Computed values

crystal	symmetry	system	method	remark	result	experiment
HgCdS2	Pmn21	-	r²SCAN+rVV10 and r²SCAN	-	C44 12.1 GPa; C55 12.5 GPa; C66 13.6 GPa	-
Pt(111) on top of cubic HfO2(111), fit 2	-	-	r²SCAN+rVV10	-	d_min (film–substrate) 2.13 Å; interfacial dipole energy 0.726 eV	-
CdGeN2	I-42d	+1.6% biaxial strain in (001), no Poisson relaxation	PET-OMat-S (machine-learned potential)	-	E_strain 6.624 meV/atom; average in-plane normal stress (+ tensile, − compressive) 4.731 GPa	-
KHg(CN)2I	Cmcm	-	r²SCAN+rVV10	-	mean phonon frequency ⟨ω⟩ for K atoms 96 cm⁻¹; mean phonon frequency ⟨ω⟩ for Hg atoms 68 cm⁻¹; mean phonon frequency ⟨ω⟩ for C atoms 666 cm⁻¹; mean phonon frequency ⟨ω⟩ for N atoms 502 cm⁻¹; mean phonon frequency ⟨ω⟩ for I atoms 62 cm⁻¹	-
Ni2V2O7	C2/m	-	r²SCAN+U	-	average volume per atom 11.8 Å3/atom	Ni2V2O7 (P21/c): volume 11.33 Å³/atom (diffraction)
La4Rh3Zn	Pmm2	-	DFT-r2SCAN	-	L* value 78; color coordinate a* 0.00; CIELAB b* (+ yellow, − blue) 2; chroma (C*_ab) 2	-
Ni2RhCu	I4/mmm	-	DFT-r2SCAN	-	Ni 3d orbital occupancy per atom 8.8; occupied Ni 3d band center relative to the Fermi level -2.07 eV; Rh 4d orbital occupancy per atom 8.4; occupied Rh 4d band center relative to the Fermi level -2.99 eV; Cu 3d orbital occupancy per atom 9.7; occupied Cu 3d band center relative to the Fermi level -3.04 eV	-
Li2Ga2GeS6	Fdd2	electron transport	HSE06+SOC	-	thermoelectric power at room temperature and a carrier density of 1e+18 cm⁻³ -602 uV/K; thermoelectric power at room temperature and a carrier density of 1e+19 cm⁻³ -405 uV/K; thermoelectric power at room temperature and a carrier density of 1e+20 cm⁻³ -218 uV/K; thermoelectric power at room temperature and a carrier density of 1e+21 cm⁻³ -58 uV/K	-
Ni2HfSn	P63/mmc	-	DFT-r2SCAN	metallic, and in good metals electrons carry most of the heat	B/G 2.15; longitudinal sound velocity 4.93 km s⁻¹; transverse sound velocity 2.64 km s⁻¹; average sound speed v_avg 2.95 km s⁻¹; Debye characteristic temperature 351 K; minimal lattice thermal conductivity (k_min) 0.91 W m⁻¹ K⁻¹	Ni2HfSn (Heusler, Fm-3m): Debye temperature 280 K
CaTa2S4	Pnnm	-	DFT-r2SCAN	-	bulk modulus B_0 86 GPa	-
Ca5Pt3	I4/mcm	-	DFT-r2SCAN	-	reflectivity at 450 nm 37 %; reflectivity at 550 nm 56 %; reflectivity at 633 nm 61 %; reflectivity at 650 nm 62 %	-
RbAu5	P6/mmm	(0001) facet, top layer a half layer of RbAu2, then 3 Au	DFT-r2SCAN	-	workfunction 3.53 eV	-
ZrFe4Ir	F-43m	-	DFT-r2SCAN	-	bulk modulus B_0 183 GPa	-
Pd2Al	Pnma	paired Al-on-Pd and Pd-on-Al antisites, charge: 0	DFT-r2SCAN	-	antisite pair formation energy (nearby sites) 1.74 eV	-
Sb2AsTeSe	C2/m	-	HSE06+D3(BJ)	-	calculated bandgap energy 0.00 eV	-
Li2AgPbF8	Cmmm	-	DFT-r2SCAN	-	calculated E_g^dir 1.35 eV; calculated E_g^SOC 1.31 eV	-
Tl3SrCd2F9	P-3m1	-	DFT-r2SCAN	-	EFG V_zz (Sr) -8.44 ×10²¹ V/m²; EFG asymmetry parameter η at the Sr site 0.00; magnitude of the Sr quadrupole coupling constant 62.3 MHz; max. NQR freq. (Sr) 10.4 MHz; EFG V_zz (Cd) 2.58 ×10²¹ V/m²; EFG asymmetry parameter η at the Cd site 0.00	-
K2SiS3	C2/m	-	r²SCAN+rVV10	-	effective hole mass parallel to b 2.4 m_e; m_h at 11° to the (001) plane normal 2.5 m_e; hole effective mass at 11 degrees from the crystallographic a direction 5.9 m_e	-
W9C4	R32	-	DFT-r2SCAN	-	calculated bandgap energy 0.00 eV	-
MgRhB	P6222	-	DFT-r2SCAN	-	imaginary part of the interband dielectric function at 3 eV 13; imaginary part of the interband dielectric function at 5 eV 9.2	-
BaScZn4	P6/mmm	-	DFT-r2SCAN	-	wavelength of the reflectance dip 470 nm; dip reflectance 42 %	-
CrMnPt2	Pmmm	-	DFT-r2SCAN	-	minimum Cr–Pt interatomic distance 2.72 Å; minimum Mn–Pt interatomic distance 2.72 Å	-
PrHoS3	Cmcm	-	DFT-HSE06	4f levels left out	calculated bandgap energy 1.52 eV	-
Tl2CuI2Cl2	I4/mmm	-	r²SCAN+rVV10	-	calculated bandgap energy 0.00 eV	-
SrPd2Ge2	I4/mmm	-	DFT-r2SCAN	-	EFG V_zz (Sr) -1.82 ×10²¹ V/m²; EFG asymmetry parameter η at the Sr site 0.00; magnitude of the Sr quadrupole coupling constant 13.4 MHz; max. NQR freq. (Sr) 2.24 MHz; EFG V_zz (Ge) 6.40 ×10²¹ V/m²; EFG asymmetry parameter η at the Ge site 0.00	-
Ti2Pd2GaBi	I-42d	-	DFT-r2SCAN	-	effective mass of conduction electrons within the a–b plane 0.88 m_e; effective mass of electrons along the crystallographic c axis 1.6 m_e	-
Co4Ni	I4/m	-	r²SCAN+SOC	-	m_orb(Co) for M ∥ c 0.071 Bohr magnetons; m_orb(Ni) for M ∥ c 0.038 Bohr magnetons; m_L(Co) with spins along the a direction 0.073 Bohr magnetons	-
Sc2ZrTi2N5	R-3m	-	DFT-PBEsol	-	magnetic moment 0.00 μ_B/atom	-
Fe2Mo3O12	Pbcn	-	r²SCAN+U	-	mean force-constant self-term for Fe 224 N/m; mean force-constant self-term for Mo 971 N/m; mean force-constant self-term for O 262 N/m	-
PtAs2O6	P-31m	-	DFT-r2SCAN	-	shear modulus G 69 GPa; modulus of elasticity 183 GPa	-
TiCoSb	P4/nmm	-	DFT (LDA)	-	frequency of the lowest Γ-point optical mode (negative values denote imaginary frequencies) 85.05 cm⁻¹	-
La2CF	R-3m	-	DFT-r2SCAN	-	reflectivity at 450 nm 23 %; reflectivity at 550 nm 23 %; reflectivity at 633 nm 21 %; reflectivity at 650 nm 20 %	-